Simulation summary

| crystal | space group | case | functional | remark | result | observed |
|---|---|---|---|---|---|---|
| lanthanum gallium silicide La2GaSi | P2_1/m | - | DFT-r2SCAN | - | elastic shear modulus 39.5 GPa; Young's modulus E 97.1 GPa; Poisson's coefficient ν 0.23; density 5.76 g/cm³; bulk modulus 60.0 GPa; A^U 0.34 | - |
| intermetallic BaCuIn6 | P4/mmm | - | DFT-r2SCAN | - | Drude plasma frequency 4.47 eV; rms band velocity at the Fermi level 8.73 ×10⁵ m/s; resistivity–mean free path product (ρλ) 22.9 ×10⁻¹⁶ Ω m²; lowest Drude plasma frequency 3.54 eV; max. plasma freq. 4.87 eV; product of resistivity and electron mean free path along the most favourable axis 20.0 ×10⁻¹⁶ Ω m² | - |
| potassium thallium vanadium telluride K2TlVTe4 | I-42m | - | r²SCAN+rVV10 shifted to the HSE06 gap | - | refractive index for 589 nm light polarised normal to the c axis 3.41; refractive index nc at 589 nm 5.97 | - |
| PtSiS | Pca2_1 | - | r²SCAN with spin–orbit coupling | - | ratio of a-axis electrical conductivity to relaxation time at 900 K without doping 0.0018 ×10¹⁸ per Ω m s; intrinsic electrical conductivity in the b direction divided by the relaxation time at 900 K 0.0015 ×10¹⁸ per Ω m s; intrinsic electrical conductivity in the c direction divided by the relaxation time at 900 K 0.0019 ×10¹⁸ per Ω m s | - |
| rubidium scandium telluride RbSc5Te8 | C2/m | T = 600 K | r²SCAN+rVV10 | - | median vg of heat-carrying phonons along the κ_max direction 1.2 km s⁻¹; median lifetime of heat-carrying phonons along the direction of highest thermal conductivity 2.3 ps | - |
| intermetallic Zr5GaSn3 | P6_3/mcm | - | DFT-r2SCAN | - | unscreened Drude ħω_p 2.76 eV; lowest principal unscreened plasma frequency 2.02 eV; lowest bulk plasmon energy 16.85 eV; total solar absorptance of an opaque surface 49 %; visible light transmittance of a 10 nm film 25 %; spectral width of the indefinite-permittivity range 0.00 eV | - |
| zirconium niobium tin carbide Zr3NbSn2C2 | P3m1 | - | DFT-r2SCAN | - | mean atomic volume 17.4 Å3/atom | - |
| rock-salt strontia | Fm-3m | biaxial ε∥ = -1.6%, (001) plane | DFT-r2SCAN | - | lowest q = 0 optical phonon frequency ν_opt (minus sign if imaginary) 185.0 1/cm; average ε∞ 3.528; n_avg (long-wavelength limit, mean over directions) 1.878; birefringence n∥ − n⊥ relative to the optic axis -0.005 | unstrained SrO (Fm-3m): electronic permittivity = 3.46, refractive index = 1.87 (at 589.3 nm, 293 K) |
| intermetallic CaCu5Al2 | Immm | - | DFT-r2SCAN | - | average partial charge on calcium by Bader partitioning 1.38 e; average partial charge on copper by Bader partitioning -0.77 e; average partial charge on aluminum by Bader partitioning 1.25 e | - |
| stannous thiocyanate | P-1 | - | r²SCAN+rVV10 | - | specific isochoric heat capacity cv at T = 298 K 0.558 kJ/(kg K) | - |
| magnesium indium tungsten oxide MgIn6WO12 | P-1 | - | r²SCAN+U | - | bulk elastic modulus 163 GPa | - |
| LaRhSi | Pnma | - | DFT-r2SCAN | - | PDOS(EF) of lanthanum 5d orbitals per eV per atom of La 0.20; PDOS(EF) of lanthanum 4f orbitals per eV per atom of La 0.034; PDOS(EF) of rhodium 4d orbitals per eV per atom of Rh 0.22; PDOS(EF) of silicon 3p orbitals per eV per atom of Si 0.16 | - |
| SnEuSeTe | R-3m | - | DFT-r2SCAN | without LO-TO splitting | highest phonon wavenumber at q = 0 (without LO–TO splitting) 147 1/cm | - |
| Ti2ZnN | P63/mmc | - | SOGGA | - | mean atomic volume 12.7 Å3/atom | - |
| rubidium dititanate | C2/m | - | DFT-r2SCAN | - | hole effective mass along the b axis 4.3 mₑ; mh* (13° from a*) 7.9 mₑ; hole effective mass at 13° from the c axis 21 mₑ | - |
| amorphous SiO2/largely crystalline HfO2 with a layer of Ge-Mo oxide containing 50% Ge and 50% Mo | - | - | r²SCAN with HSE06's opening | a learned potential made the glass | calculated slab bandgap 3.257 eV | - |
| ordered W0.25Mo0.75 | Immm | - | EAM (force field) | - | lowest q = 0 optical phonon frequency ν_opt (minus sign if imaginary) 146.1 1/cm | - |
| C16H13IN2O | P-1 | - | r²SCAN+rVV10 | - | energy separation ΔE to the next valence band 0.00 eV | - |
| EuPdPb2 | Cmcm | - | DFT-r2SCAN | - | maximum spin moment within an atomic sphere 6.88 μ_B | - |
| Cu2OSe | Cmcm | - | DFT-HSE06 | - | calculated VBM–CBM gap 0.00 eV | - |
| SiO2(100) [P4_12_12]/tetragonal AlGaAs2(100) [zincblende (110)] interface | - | - | r²SCAN+rVV10 | - | shortest film–substrate distance 1.77 Å | - |
| Cu3Ra2O4Br2 | I4/mmm | - | DFT-r2SCAN | - | calculated SOC-corrected band gap 0.00 eV | - |
| SrMgPd2Zn2 | P-3m1 | - | PET-OMat-S (machine-learned potential) | - | lowest q = 0 optical phonon frequency ν_opt (minus sign if imaginary) 60.45 1/cm | - |
| Na3VO3S | R3c | - | DFT-r2SCAN | - | rms displacement of S along c at 298 K 0.102 Å; rms displacement of S perpendicular to c at 298 K 0.132 Å | - |
| lithium manganese fluoride Li2MnF4 | P4_322 | - | r²SCAN+U | - | minimum Li–F interatomic distance 1.89 Å; minimum Mn–F interatomic distance 2.07 Å | - |
| ScAgZn14 | Amm2 | - | DFT-r2SCAN | - | mean atomic volume 15.2 Å3/atom | - |
| sodium calcium platinum phosphide NaCaPt2P2 | Pmc2_1 | - | DFT-r2SCAN | - | CIELAB lightness 71; a* (CIELAB colour) 1; color parameter b* 2; chroma in the CIE L*a*b* colour space 2 | - |
| magnesium lanthanum bismuth oxide Mg2LaBiO6 | R-3 | - | HISS | - | lowest q = 0 optical phonon frequency ν_opt (minus sign if imaginary) 95.71 1/cm | - |
| Tl2PbMnO6 | R3 | - | DFT-r2SCAN | - | net spin moment 0.00 μB per atom | - |
| h-BN | P63/mmc | As on N's site | r²SCAN+rVV10 with HSE06 band edges | further charges may be stable | no. of unpaired electrons for defect charge +1 1; no. of unpaired electrons for defect charge 0 0.00; no. of unpaired electrons for defect charge -1 1 | - |
| AgAlSe2 | R-3m | - | DFT-PBEsol | - | calculated widest band gap in the vicinity of the Fermi level 0.884 eV; calculated E_gap (HOMO-LUMO) 0.884 eV | AgAlSe2 (I-42d): band gap = 2.7 eV (powder, diffuse reflectance) |
| calcium aluminum germanide CaAlGe2 | P-3m1 | - | DFT-r2SCAN | - | Ca-site Vzz 0.61 ×10²¹ V/m²; EFG asymmetry (Ca) 0.00; modulus of the calcium nuclear quadrupole coupling e²Qq/h 0.598 MHz; highest-frequency Ca NQR line 0.128 MHz; Al-site Vzz 0.55 ×10²¹ V/m²; EFG asymmetry (Al) 0.00 | - |